Computed values

* rhombohedral zinc triflate (R-3, no. 148): HSE06 hybrid DFT calculated electronic band gap 8.14 eV
* tetragonal PuAcLi2F8 (I-4, no. 82): r2SCAN meta-GGA calculated electronic band gap 1.01 eV
* tetragonal PbZrSr2O6 (I4/m, no. 87): HSE06 hybrid DFT calculated electronic band gap 3.85 eV
* orthorhombic ZnScY3 (Cmcm, no. 63): r2SCAN meta-GGA calculated electronic band gap 0.00 eV
* monoclinic GeVO4F (P2_1/m, no. 11): DD-r2SCANH with spin-orbit coupling calculated electronic band gap 5.27 eV
* monoclinic NbZrTa4 (P2/m, no. 10): HSE06 hybrid DFT calculated electronic band gap 0.00 eV
* rhombohedral Al7P3Bi2Sb2 (R3m, no. 160): HISS calculated electronic band gap 0.70 eV
* tetragonal Ga3P2Sb (I-4m2, no. 119): AM05 calculated electronic band gap 0.49 eV [observed: Ga3P2Sb (alloy, F-43m): band gap = 1.7 eV (film, spectroscopic ellipsometry)]
* Zn0.514Cd0.486Te (F-43m, no. 216), random alloy: HSE06 hybrid DFT calculated electronic band gap 1.89 eV
* cubic InNaCs2F6 (Fm-3m, no. 225): GW (G0W0@r2SCAN) calculated electronic band gap 9.32 eV
* tetragonal ZnScY2C (P4/mmm, no. 123): r2SCAN meta-GGA calculated electronic band gap 0.00 eV
* orthorhombic Mn2HfMg (Pmc2_1, no. 26): r2SCAN meta-GGA calculated electronic band gap 0.00 eV
* tetragonal B5N4P (I-4, no. 82): HSE06 hybrid DFT calculated electronic band gap 4.27 eV
* Sr2RuAlS6 (Fm-3m): r2SCAN meta-GGA calculated electronic band gap 0.00 eV
* K5OI2Br (Immm): HSE06 hybrid DFT calculated electronic band gap 2.63 eV
* monoclinic Rh6GeB3 (P2_1/m, no. 11): r2SCAN meta-GGA calculated electronic band gap 0.00 eV
* C1b AuMnSb: r2SCAN meta-GGA calculated electronic band gap 0.00 eV
* orthorhombic PuAgYS4 (Imma, no. 74): HSE06 hybrid DFT calculated electronic band gap 1.47 eV
* SnAuPdSb, (11-20) film, approx. thickness 8 Å, Pb instead of the outermost Sn: DFT (PBEsol) calculated electronic band gap 0.00 eV
* hexagonal CuRu5 (P-62m, no. 189): HSE06 hybrid DFT calculated electronic band gap 0.00 eV
* monoclinic In2Ba6O (P2_1/c, no. 14): HSE06 hybrid DFT calculated electronic band gap 0.00 eV
* tetragonal Pt2IrW3 (P4/mmm, no. 123), cell parameters taken from Nb3IrPt2: WC calculated electronic band gap 0.00 eV
* Mn2FeBr6 (Pnnm): r2SCAN+rVV10 calculated electronic band gap 1.12 eV
* monoclinic C9H3Cl3N4O5 (P2_1, no. 4): r2SCAN+rVV10 calculated electronic band gap 2.81 eV